Computed values

We ran r2SCAN on Co$_{3}$Sc$_{3}$Ge$_{2}$As in P$\bar{6}$2m and found that its formation energy is -0.73 eV per atom. We ran HSE06 on YSmBr$_{3}$ in C2/m (remark: 4f levels left out) and found that its calculated band gap is 1.10 eV. We ran phonons at Γ and the response to a field (r2SCAN) on Be2SnGeP4 in I-4 and found that its static permittivity, as AMSET was given it is 11.3 and its polar phonon's effective energy is 42 meV. When C17H14CuN5S in P-1 is calculated with r2SCAN+rVV10, the volume is 10.3 Å³ per atom. We ran r2SCAN on PtTe$_{2}$ in P$\bar{3}$m1 ((0001) in-plane biaxial strain of +1%) and found that its volume is 26.0 Å³ per atom. In experiments on unstrained PtTe2 (P-3m1), the volume is 24.43 Å³/atom (diffraction). We ran r2SCAN on the 121Sb nuclear gamma resonance (NGR) spectrum of ZnHf$_{6}$Sb$_{2}$ in P$\bar{6}$2m and found that its isomer shift against InSb (Sb) is 2.43 mm/s, its quadrupole coupling (Sb) is -1.01 mm/s, its field gradient Vzz (Sb) is 2.30 ×10²¹ V/m² and its field gradient's asymmetry (Sb) is 0.00. When Bi$_{3}$Pd$_{12}$Mn in P4/mmm is calculated with r2SCAN, the electrons per atom (filled shells, Bi 6p) is 2.9 and the band centre from the Fermi level (filled shells, Bi 6p) is -4.77 eV. We ran r2SCAN on Zr$_{3}$PN$_{6}$ in Cmc2$_{1}$ and found that its states at the Fermi level per eV per atom of its element (Zr 4d) is 0.043, its states at the Fermi level per eV per atom of its element (P 3p) is 0.003 and its states at the Fermi level per eV per atom of its element (N 2p) is 0.15. We ran optPBE-vdW on NO$_{2}$ in P$\bar{1}$ and found that its lowest optical phonon at the zone centre (negative if imaginary) is 67.02 cm⁻¹. We ran r2SCAN+U+rVV10 on WSn$_{2}$F$_{8}$ in C2/m and found that its mean Bader charge (Sn) is 1.66 e, its mean Bader charge (W) is 2.77 e and its mean Bader charge (F) is -0.76 e. We ran r2SCAN+U on CeH2CP2O6 in C2/m and found that its rms displacement along one axis at 0 K (Ce) is 0.033 Å, its rms displacement along one axis at 0 K (H) is 0.135 Å, its rms displacement along one axis at 0 K (C) is 0.059 Å, its rms displacement along one axis at 0 K (P) is 0.042 Å and its rms displacement along one axis at 0 K (O) is 0.061 Å. When AgPH$_{2}$Se$_{4}$ in P1 is calculated with r2SCAN, the electron density of states mass is 2.2 m_e, the effective density of conduction states at 300 K is 8.4e+19 per cm³, the distance to the next conduction band is 1.03 eV, the hole mass is 1.7 m_e, the hole density of states mass is 2.6 m_e and the effective density of valence states at 300 K is 1.1e+20 per cm³. When RbBaCl3 in R-3 (on the lattice of RbPbCl3) is calculated with HSE06, the calculated smallest direct gap is 6.746 eV and the hole mass (harmonic mean over directions) is 4.059 m_e. We ran r2SCAN on rhombohedral ZnPrPO (temperature: 300 K) and found that its cubic forces at classical thermal displacements percent of harmonic is 18, its four phonon percent of heat carrying phonons scattering is 7 and its tunnelling percent of conductivity is 1. We ran r2SCAN on a (10$\bar{1}$)-oriented surface of Ga$_{2}$AgLiO$_{4}$ in Pc and found that its surface energy is 1.19 J/m². When HfBiLa$_{2}$O$_{4}$ in P4/mmm is calculated with r2SCAN, the density is 8.38 g/cm³, the energy above competing phases is 170 meV/atom, the cohesive energy is 6.58 eV/atom and the states at Fermi level is 0.08 per eV per atom. We ran r2SCAN on Sr3Al3N5 in P-1 and found that its strongest infrared line is 581 cm-1, its strongest infrared line's intensity is 2155 km/mol, its total infrared intensity is 10862 km/mol and its highest polar longitudinal frequency is 818 cm-1. We ran r2SCAN+rVV10 on a (1$\bar{1}$0)-oriented surface of Cd(H$_{2}$PO$_{3}$)$_{2}$·H$_{2}$O in P$\bar{1}$ (outermost layer H (out of HO), subsurface H, O (out of HO) and O) and found that its calculated gap at face is 5.77 eV. When Ga$_{2}$Pd$_{4}$ScY in P$\bar{6}$m2 is calculated with r2SCAN, the plasma frequency is 4.84 eV, the rms Fermi velocity is 5.42 ×10⁵ m/s, the resistivity times mean free path is 12.3 ×10⁻¹⁶ Ω m², the lowest plasma frequency is 3.56 eV, the highest plasma frequency is 5.37 eV and the resistivity times mean free path along best axis is 10.2 ×10⁻¹⁶ Ω m². We ran r2SCAN with HSE06 band edges on a Mn-on-Be substitution in Ag2BeSiS4 in I-4 (remark: further charges may be stable) and found that its unpaired electrons (charge 0) is 5. We ran r2SCAN with HSE06 band edges on a N atom occupying an O lattice site ($\mathrm{N_{O}}$) in monoclinic WCaSr$_{2}$O$_{6}$ (4e (0.27, 0.73, 0.45)) (remark: further charges may be stable) and found that its zero phonon line (electron capture at charge 0) is 2.66 eV, its relaxation energy (electron capture at charge 0) is 1.52 eV, its mean phonon energy (electron capture at charge 0) is 50 meV, its lower bound on the Huang Rhys factor (electron capture at charge 0) is 30.5, its classical barrier to nonradiative capture (electron capture at charge 0) is 0.22 eV and its emission peak if radiative (electron capture at charge 0) is 1.14 eV. When S on F's site in AgSbF6 in Ia-3 is calculated with r2SCAN with HSE06 band edges (remark: further charges may be stable), the zero phonon line (hole capture at charge -1) is 2.26 eV. When HgTl$_{2}$Br$_{2}$ in P2$_{1}$/m is calculated with r2SCAN+rVV10, the formation energy is -0.68 eV per atom. We ran r2SCAN+rVV10 with HSE06 band edges on the BaAgSb (11$\bar{2}$0) [P6$_{3}$/mmc]/Al$_{2}$O$_{3}$ (0001) [R$\bar{3}$c] heterointerface, fit 2 and found that its valence offset (film less substrate) is 4.00 eV and its conduction offset (film less substrate) is -3.84 eV.